Values from experiment

La2Ni7 (P63/mmc, 36 atoms per cell, diffraction) by measurement -> unit cell volume 547.5 Å³
DyInAg2 (Fm-3m, Z = 4, diffraction) by measurement -> unit cell volume 324.2 Å³
RbCr(SO4)2 (P-3, 12 atoms per cell, 298 K, neutron powder diffraction) by measurement -> unit cell volume 165.9 Å³
ThCu2Ge2 (I4/mmm, 10 atoms per cell, X-ray powder diffraction) by measurement -> unit cell volume 174.8 Å³
BaCaSn3 (Cmce, Z = 16, 293 K, diffraction) by measurement -> unit cell volume 2597 Å³
KCl (Fm-3m, 8 atoms per cell, 300 K) by measurement -> unit cell volume 248.9 Å³
Na3As (DO18, P63/mmc, 8 atoms per cell) by measurement -> unit cell volume 202.7 Å³
Yb3Al5O12 (garnet, Ia-3d, 160 atoms per cell) by measurement -> unit cell volume 1702 Å³
Nb3Pb (Pm-3n, Z = 2, diffraction) by measurement -> unit cell volume 146.4 Å³
PuNi5 (CaZn5 type, P6/mmm, 6 atoms per cell, Ni-rich limit) by measurement -> unit cell volume 81.49 Å³
Mg5Hg3 (D8_8, P63/mcm, 16 atoms per cell) by measurement -> unit cell volume 348.1 Å³
TiC (Fm-3m, Z = 4) by measurement -> unit cell volume 80.62 Å³
CuAl2O4 (Fd-3m, 56 atoms per cell, powder XRD) by measurement -> unit cell volume 526.7 Å³
Fe3O4 (Fd-3m, Z = 8, diffraction) by measurement -> unit cell volume 587.4 Å³
Nb3Si (A15, Pm-3n, Z = 2) by measurement -> unit cell volume 131.9 Å³
FePH4N2O4 (Pccn, 48 atoms per cell, 293 K, diffraction) by measurement -> unit cell volume 418.6 Å³
Zn3N2 (D5_3 (bixbyite type), Ia-3, Z = 16, diffraction) by measurement -> unit cell volume 929.7 Å³
V6PbO11 (P63mc, 36 atoms per cell, diffraction) by measurement -> unit cell volume 380.4 Å³
SiNi2O4 (Fd-3m, 56 atoms per cell, 293 K, diffraction) by measurement -> unit cell volume 520.8 Å³
CeO2 (Fm-3m, Z = 4, polycrystal, X-ray diffraction) by measurement -> unit cell volume 158.6 Å³
Ba2NiOsO6 (Fm-3m, 40 atoms per cell, 4 K, neutron powder diffraction) by measurement -> unit cell volume 517.7 Å³
Pu5Ru3 (I4/mcm, Z = 4, diffraction) by measurement -> unit cell volume 666.5 Å³
K2ThMo3O12 (C2/c, 72 atoms per cell, 293 K, diffraction) by measurement -> unit cell volume 1107 Å³
NbNiTe5 (Cmcm, Z = 4, X-ray diffraction) by measurement -> unit cell volume 722.3 Å³